DD-RSH-CAM gives Ca2GeO4 (I4/mmm) (at 16 GPa) a calculated bandgap of 7.76 eV.
HSE06 hybrid DFT gives cubic AlInCoRh (F-43m, no. 216) (remark: doubtful: it includes the strain energy of another functional's geometry) a ΔHf of -0.41 eV atom⁻¹.
r2SCAN+rVV10 predicts that hexagonal Nb3S4(10-10) with a cubic YH2(111) overlayer has an ideal work of separation of 1.66 J/m², a shortest interatomic distance across the interface of 1.99 Å and a Φ(film) − Φ(substrate) of -2.13 eV.
r2SCAN meta-GGA gives the (110) surface of Ti2CN (P4/mmm) (ending in Ti2CN over Ti2CN) a perpendicular relaxation of the outermost titanium atoms away from the slab's central plane of -0.10 Å, a perpendicular relaxation of the outermost nitrogen atoms away from the slab's central plane of -0.03 Å and a perpendicular relaxation of the outermost carbon atoms away from the slab's central plane of 0.06 Å.
r2SCAN+rVV10 predicts that rhombohedral URb3Sb3Se8 (R-3m, no. 166) has a hole effective mass mh* in the (001) plane of 2.1 m_e and an effective mass of holes in the c direction of 46 m_e.
r2SCAN meta-GGA predicts that BiPt3O6 (Cmmm) has a reflectance at 450 nm of 34 %, a reflectance at 550 nm of 30 %, a reflectance at 633 nm of 32 % and a reflectance at 650 nm of 31 %.
HSE06 hybrid DFT predicts that Ga4N2PAs (R3m) has a cell volume per atom of 16.2 A^3/atom.
r2SCAN meta-GGA gives monoclinic SrZrAs2O8 (C2/m, no. 12) (remark: has imaginary modes) a high-frequency relative permittivity of 3.12, a RI of 1.77, a birefringence magnitude of 0.026, a sub-bandgap reflectance of 0.077, an electronic polarizability volume of 17.8 Å³ per formula unit and a highest infrared-active longitudinal optical mode frequency of 951 1/cm.
r2SCAN with HSE06's shift predicts that Te57Sb43 glass (remark: a learned potential made the glass; this method failed a lab check: Tauc gap, between like materials) has a calculated optical gap E_opt from Tauc extrapolation of 0.680 eV.
DFT-LDA gives tetragonal BiGaIr2Nb2 (I-42d, no. 122) (keeping the Nb2Co2GaBi lattice) (remark: doubtful) a conduction-band effective mass of 0.18 m_e.
r2SCAN+D4 gives the (01-13) surface of CS2O3F2 (P3121) a surface energy of 0.12 J/m².
r2SCAN+rVV10 gives rhombohedral Y8SbTe4Se3 (R-3m, no. 166) an EFG Vzz (Sb) of -0.60 ×10²¹ V/m², a ηQ(Sb) of 0.00, a magnitude of the Sb quadrupole coupling constant of 7.84 MHz, a highest-frequency Sb NQR line of 2.35 MHz, an EFG Vzz (Se) of 1.24 ×10²¹ V/m² and a ηQ(Se) of 0.60.
r2SCAN meta-GGA predicts that YSH (P-6m2) (-1.6% biaxial strain in the (11-20) plane) has a lattice strain perpendicular to the (11-20) planes of 0.748 %.
TM gives monoclinic Al5RhTi2 (C2/m, no. 12) an electronic DOS in a window of about ±0.2 eV centered on the Fermi energy of 0.564 states/eV per atom.
Measurements on Bi2Te3 (R-3m) find a thermal conductivity of 1.37 W/(m K) (in the basal plane, 300 K, less the electrons' part, electronic and bipolar parts taken off compiled measurements) and a thermal conductivity of 0.007 W/(cm K) (along c, 298 K). r2SCAN+rVV10 gives rhombohedral Bi2Te3 (R3m, no. 160) (calculated at 300 K) a lattice thermal conductivity (κl) along [100] of 2.2 W/m-K, a b-axis lattice thermal conductivity of 2.2 W/m-K and a κL,c of 0.69 W/m-K.
r2SCAN meta-GGA predicts that orthorhombic Nb2Ti3B6 (Cmmm, no. 65) has an imaginary part of the dielectric constant due to interband transitions at 0.5 eV of 43, an imaginary part of the dielectric constant due to interband transitions at 0.75 eV of 21, an imaginary part of the dielectric constant due to interband transitions at 1 eV of 22, an imaginary part of the dielectric constant due to interband transitions at 1.25 eV of 24, an imaginary part of the dielectric constant due to interband transitions at 1.5 eV of 20 and an imaginary part of the dielectric constant due to interband transitions at 2 eV of 18.
r2SCAN + spin-orbit coupling gives triclinic ScNH3Br3 (P-1, no. 2) a spin splitting of the valence band of 0.00 meV, a k-linear spin-splitting coefficient of the valence band of 0.00 eV Å, a CB spin splitting of 0.00 meV and a spin-splitting coefficient αCB of 0.00 eV Å.
DFT (PBEsol) gives a (110) slab of tetragonal SnPb4S5 (I4/m, no. 87) (19.7 Å slab) a surface EA of 3.73 eV.
DFT (PBEsol) predicts that triclinic HgCd5S4Te2 (P1, no. 1) has a ΔHf of -0.47 eV atom⁻¹.
r2SCAN meta-GGA gives tetragonal Au4HfSc (P4/mmm, no. 123) an ε1 at 633 nm of 13 and an Im(ε) at 633 nm of 18.
r2SCAN+U predicts that monoclinic Cu2AsO4Cl (P2_1/m, no. 11) has a net spin moment of 0.00 μB per atom.
r2SCAN meta-GGA predicts that orthorhombic Ru2FeLa2 (Immm, no. 71) has an EFG Vzz (Ru) of -12.0 ×10²¹ V/m², a ηQ(Ru) of 0.46, a magnitude of the Ru quadrupole coupling constant of 134 MHz and a highest-frequency Ru NQR line of 38.7 MHz.
When HgPt (P4/mmm) is measured, the volume is 16.88 Å³/atom (diffraction). r2SCAN meta-GGA predicts that hexagonal HgPt (P6_3/mmc, no. 194) has a cell volume per atom of 20.8 A^3/atom.
r2SCAN+D3(BJ) gives 1T-SiTe2 ([11-20] axis strained uniaxially by -2%) a wavenumber of the lowest-lying optical phonon at the Brillouin zone centre (negative if imaginary) of 82.82 1/cm.